Simulation summary

With r2SCAN+rVV10, we obtain for AgSr2Te3 [Cmcm] a volume of 33 Å³/atom.
Calculations on a Mo-for-Si substitution (Mo_Si) in δ′-SrSiO3 with the study of a defect (r2SCAN, against HSE06's band edges) yield a defect's formation energy in mid-gap, under the growth that favours it of 1.55 eV.
With DFT (PBEsol), we obtain for BiCd6Ca3Sb2 [C2/m] (remark: without LO-TO splitting) a highest zone-center phonon frequency of 211 cm-1.
With r2SCAN+rVV10, we obtain for Fddd TiSi2(001) on P63mc PbI2(0001) [4H polytype] a shortest distance across of 2.95 Å.
With DFT (r2SCAN), we obtain for Pd12Ni5Fe [Cmmm] a states at the Fermi level per eV per atom of its element (Fe 3d) of 0.31, a states at the Fermi level per eV per atom of its element (Ni 3d) of 1.13 and a states at the Fermi level per eV per atom of its element (Pd 4d) of 0.45.
Calculations on PtGdZnGe2 [I-4m2] (using the MgGdPtGe2 cell parameters) with hybrid DFT (HSE06) yield a density of states within about 0.2 eV of the Fermi level of 0.171 states/eV per atom, a spin polarisation near the Fermi level of -8.47 % and a largest spin moment on one atom of 7.132 μB.
Calculations on P2Te3O11 [P21/c] with DFT (r2SCAN) yield an electrons per atom (filled shells, O 2p) of 5.0 and a band centre from the valence band top (filled shells, O 2p) of -3.10 eV.
Calculations on CdGdRbS3 [Cmcm] with r2SCAN+rVV10 yield an electron density of states mass of 19 m_e, an effective density of conduction states at 300 K of 2.1e+21 per cm³, a distance to the next conduction band of its spin of 0.00 eV, a hole mass of 1.7 m_e, a hole density of states mass of 3.0 m_e and an effective density of valence states at 300 K of 1.3e+20 per cm³.
With DFT (r2SCAN), we obtain for Ru2MgO6 [P42/mnm] (T/K = 300) a cubic forces at classical thermal displacements percent of harmonic of 15, a four phonon percent of heat carrying phonons scattering of 3 and a tunnelling percent of conductivity of 2.
With hybrid DFT (HSE06), we obtain for the N-N pair (N_O–N_O) in Si2N2O [Cmc21] a binding energy (positive if they attract) (Fermi level at the valence band's top) of 2.13 eV, a binding energy (positive if they attract) (Fermi level at mid-gap) of -0.52 eV, a binding energy (positive if they attract) (Fermi level at the conduction band's bottom) of -0.52 eV and a binding energy (positive if they attract) (between neutral defects) of 0.68 eV.
With r2SCAN+rVV10, we obtain for GaHgSbTe [R3m] a shear modulus of 22.5 GPa, a Young's modulus of 58.4 GPa, a Poisson ratio of 0.30, a density of 6.88 g/cm³, a hydrostatic bulk modulus of 48.3 GPa and a universal anisotropy index of 0.70.
Calculations on ζ-Ti4N3 with r2SCAN+rVV10 yield a work of adhesion to sapphire(0001) by r2SCAN+rVV10 of 1.65 J/m².
Calculations on YCeTl2S4 [P2/m] with r2SCAN+rVV10 yield a magnetisation of 0.054 T.
Calculations on RuCoLaGe2 [I-4m2] with DFT (r2SCAN) yield an interband ε2 (3 eV) of 9.1 and an interband ε2 (5 eV) of 8.1.
Calculations on Sn4AgRu [I4/mcm] with DFT (r2SCAN) yield a colour CIELAB (L*) of 79, a colour CIELAB (a*) of -1, a colour CIELAB (b*) of -1 and a colour CIELAB (C*) of 2.
Calculations on Pd8InP2 [C2/m] with DFT (r2SCAN) yield a volume of 15 Å³/atom.
With r2SCAN+rVV10, we obtain for GaBiSe [P3m1] a formation energy of -0.4 eV/atom.
With DFT (r2SCAN), we obtain for Sc5Sb [P-62m] a states at Fermi level with spin-orbit coupling of 0.77 per eV per atom.
With DFT (r2SCAN), we obtain for Cr3Co2KS8 [C2/m] an energy above hull of 26 meV/atom, a cohesive energy of 4.09 eV/atom and a density of 3.89 g/cm³.
Calculations on FeRbTe2 [C2/c] with DFT (PBEsol) yield a net magnetic moment of 0.0 μB/atom.
Calculations on K2Sb4O7 [C2/c] with DFT (r2SCAN) yield an electrons per atom (filled shells, K 3p) of 6.0, a band centre from the valence band top (filled shells, K 3p) of -12.43 eV, an electrons per atom (filled shells, Sb 5s) of 1.5, a band centre from the valence band top (filled shells, Sb 5s) of -6.41 eV, an electrons per atom (filled shells, Sb 5p) of 1.6 and a band centre from the valence band top (filled shells, Sb 5p) of -3.47 eV.
With r2SCAN+rVV10 with HSE06 band edges, we obtain for Te(10-10)/SrNiF6(11-20) a valence offset (film less substrate) of 3.44 eV and a conduction offset (film less substrate) of 0.01 eV.
With DFT (r2SCAN), we obtain for Ru2FrO8 [R-3m] a states at the Fermi level per eV per atom of its element (Ru 4d) of 1.32 and a states at the Fermi level per eV per atom of its element (O 2p) of 0.55.
Calculations on CeKP4O12 [P21/c] with r2SCAN+U yield a mean Bader charge (K) of 0.88 e, a mean Bader charge (Ce) of 2.38 e, a mean Bader charge (P) of 3.88 e and a mean Bader charge (O) of -1.56 e.
Calculations on C19H11NO2 [Pc] with r2SCAN+rVV10 yield an energy above hull of 266 meV/atom, a cohesive energy of 5.55 eV/atom and a density of 1.48 g/cm³.
Calculations on GaLa3Te6 [Cmc21] with r2SCAN+rVV10 yield an electrons per atom (filled shells, Te 5s) of 1.7, a band centre from the valence band top (filled shells, Te 5s) of -10.30 eV, an electrons per atom (filled shells, Te 5p) of 4.5 and a band centre from the valence band top (filled shells, Te 5p) of -1.83 eV.
Calculations on USb [Pm-3m] with PET-OMat-S (machine-learned potential) yield an elastic Debye temperature of 157.5 K.
Calculations on the Cd0.75Mg0.25S0.875Se0.125/Zn0.4375Cd0.5625S0.6875Te0.3125 interface grown on InP(001) with HSE06 + SOC yield an electron barrier from the first layer into the second of 0.0665 eV and a theoretical first layer's gap of 2.41 eV.
With r2SCAN+rVV10, we obtain for Ca4GeI5 [C2/m] a states at Fermi level with spin-orbit coupling of 0.44 per eV per atom.
Calculations on Al2Li2Se3S [C2] with BEEF-vdW yield a mean electron effective mass of 0.32 m_e.
With r2SCAN+rVV10, we obtain for Cu2RuCl6 [R-3] a quadrupole coupling size (Ru) of 54.5 MHz, a highest NQR line (Ru) of 16.3 MHz, a field gradient Vzz (Cl) of 13.8 ×10²¹ V/m², a field gradient's asymmetry (Cl) of 0.71, a quadrupole coupling size (Cl) of 27.2 MHz and a highest NQR line (Cl) of 14.7 MHz.
Calculations on MnNaO2 [P2/c] (-1.5% [001] uniaxial strain) with DFT (r2SCAN) yield a largest spin moment on one atom of 3.614 μB. Measurements on unstrained MnNaO2 (C2/m) find an ordered moment of 2.92 μB (for Mn).